DFT results

According to hybrid DFT (HSE06), the (11-20) facet of magnesium germanium nitride (MgGeN2) (P3m1, no. 156) (4.8 Å film) has a surface ionization potential of 6.01 eV.

According to r²SCAN+rVV10, Mn2PN3 (Cc, no. 9) has a density ρ of 4.72 g/cm³, an energy relative to competing phases of 7 meV per atom and a crystal binding energy relative to isolated atoms of 4.87 eV atom⁻¹.

According to LDA (VWN), T2-MgAl2C2 (P-3m1, no. 164) has an average electron effective mass of 0.37 mₑ.

According to DFT (r2SCAN), Zr3P (Cmcm, no. 63) has a magnetic moment per atom of 0.00 μB/atom.

According to DFT-PBE, Pd on Pd(100) at −2% strain, at 450 K and 0.1 ML/s has an on-terrace diffusion activation energy E_a of 0.703 eV.

According to DFT-PBE, GeHf5N8 (Pm, no. 6) has a static ε_r of 14.9.

According to DFT-PBEsol, MoZrTiN3 (I4mm, no. 107) has a cell volume per atom of 10.4 Å3/atom.

According to a fit to the RPA's screening (on r²SCAN's bands), LiBH4 (P21) has a reciprocal screening length of 1.22 Å⁻¹.

At the PET-OMAD-S (machine-learned potential) level, ZrPd2Si2 (I4/mmm, no. 139) shows a modulus of rigidity (Hill average) of 59.61 GPa, a Hill-averaged Young's modulus of 159.9 GPa, a C11 of 212.6 GPa, a C12 of 133.0 GPa, a C13 of 137.9 GPa and a C33 of 277.9 GPa.

At the rigid-ion Morse (force field) level, zinc-blende ZnO shows a cell volume per atom of 11.7 Å3/atom. In experiments on ZnO (P63mc), the volume is 11.90 Å³/atom (293 K, diffraction).

At the DFT-PBE level, AgCuAl (F-43m, no. 216) shows a density of states within about 0.2 eV of the Fermi energy of 0.395 states/eV per atom and an average band velocity magnitude at E_F of 11.16 10⁵ m/s.

At the r²SCAN, of the electrons alone, at long wavelengths level, Hg2Mo4Te3Se5 (Pm) shows an optical birefringence of 1.228 and a refractive index of 3.745.

At the DFT (r2SCAN) level, Nb2WC3 (P6_3/mcm, no. 193) shows a density ρ of 9.87 g/cm³, an energy relative to competing phases of 383 meV per atom, a crystal binding energy relative to isolated atoms of 7.38 eV atom⁻¹ and an electronic density of states at the Fermi level N(E_F) of 0.54 per eV per atom.

According to r²SCAN+rVV10, TlCu2Te2 (I4/mmm, no. 139) has a formation enthalpy of -0.18 eV atom⁻¹. Measurements on TlCu2Te2 (I4/mmm) find a formation enthalpy of -92 kJ/mol (298 K, EMF).

According to PBEsol, quasi-harmonic to first order, LaRuSi2 (P2_1/m, no. 11) has an orientationally averaged linear TEC α at T = 300 K (GGA-PBEsol) of 7.5 ppm/K, a DFT-PBEsol average linear TEC in the range 300–1000 K of 8.2 ppm/K, an average Grüneisen parameter at 300 K (PBEsol) of 1.42 and a (∂P/∂T)_V at 300 K from PBEsol of 2.84 MPa/K.

According to HSE06@PBE, the (0 1 0) facet of demicheleite-(I) (bismuth sulfoiodide) (4.2 Å film) has a theoretical E_g^dir of 3.028 eV. Experimentally, bulk BiSI (Pnma) has a smallest direct gap of 1.63 eV (room-temperature photoluminescence peak).

At the DFT-PBEsol level, TiSiC2 (P3m1) (-2% uniaxial strain along [0001]) shows an average transverse strain of 0.575 %.

According to DFT-PBEsol, the (1 1 0) facet of half-Heusler MgCuSn (8.7 Å film) has a specific surface energy of 1.04 J m⁻².

At the DFT-PBEsol level, ordered AlP0.5Sb0.5 (P3m1, no. 156) (-1.5% biaxial strain in the (0001) plane) shows a theoretical E_g^dir of 0.304 eV.

According to DFT (r2SCAN), Li3Cr2Os3O12 (R3, no. 146) has a density ρ of 7.54 g/cm³, an energy relative to competing phases of 13 meV per atom and a crystal binding energy relative to isolated atoms of 5.24 eV atom⁻¹.

According to r²SCAN+rVV10, MgHg2Se3 (Imm2) has a formation enthalpy of -0.62 eV atom⁻¹.

At the DFT (r2SCAN) level, rock-salt zirconium nitride shows a resistivity ρ at 300 K of 14.7 μΩ-cm. Measurements on ZrN (Fm-3m) find a resistivity of 21 μΩ cm (fcc).

According to DFT-PBE, InGaNAs (P3m1, no. 156) has a cell volume per atom of 19.7 Å3/atom.

According to DFT-PBE, CsAu (P63/mmc) has a density ρ of 5.35 g/cm³, an energy relative to competing phases of 28 meV per atom and a crystal binding energy relative to isolated atoms of 2.17 eV atom⁻¹. In the lab, CsAu (CsCl type, Pm-3m) shows a density of 7.065 g/cm³.

According to r²SCAN, fully quasi-harmonic, bromellite (beryllium oxide) has a fully quasi-harmonic mean linear thermal expansivity at T = 300 K computed with r2SCAN of 4.8 ppm/K. As measured, it has a linear thermal expansion coefficient of 9 10⁻⁶/K (mean value).

According to r²SCAN+U, Zn2Mn3O8 (C2/m, no. 12) has a theoretical smallest valence-to-conduction band separation at the same k-point of 1.81 eV.

According to DFT (LDA), vacancy-ordered double perovskite cesium tellurium iodide (at 2 GPa) has a cell volume per atom of 38.1 Å3/atom.

According to DFT (r2SCAN), Li3MnSnP3 (Pmmn, no. 59) has a formation enthalpy of -0.54 eV atom⁻¹.

At the r²SCAN+rVV10 level, KAg2BS3 (C2/c) shows a magnetic moment per atom of 0.00 μB/atom.

At the VASP (PBEsol with hybrid band edges) level, a GaAs–AlAs alloy (5% AlAs) with carbon doping of 10^16.8 cm⁻³, grown at 550 °C (anion share 0.65, hydrogen pressure 10^−0.5 bar) and post-annealed at 550 °C shows a log10 p (cm^-3) of 16.79, a log10 of the compensating charge density in cm⁻³ of 13.38, a decimal logarithm of the solubility in atoms per cubic centimetre of 10.43 and a supersaturation Δμ of 1.26 eV.

At the DFT (r2SCAN) level, BaIn2Pb2 (C2/m, no. 12) shows a formation enthalpy of -0.35 eV atom⁻¹.

According to HSE06@PBE, In2GaAlP4 (P-4m2, no. 115) (+1% biaxial strain in the (001) plane, other dimensions held) has a theoretical band gap E_g of 1.93 eV. As measured, unstrained Al0.25Ga0.25In0.5P (alloy, F-43m) has a band gap of 2.25 eV (disordered alloy, at direct-indirect crossover composition).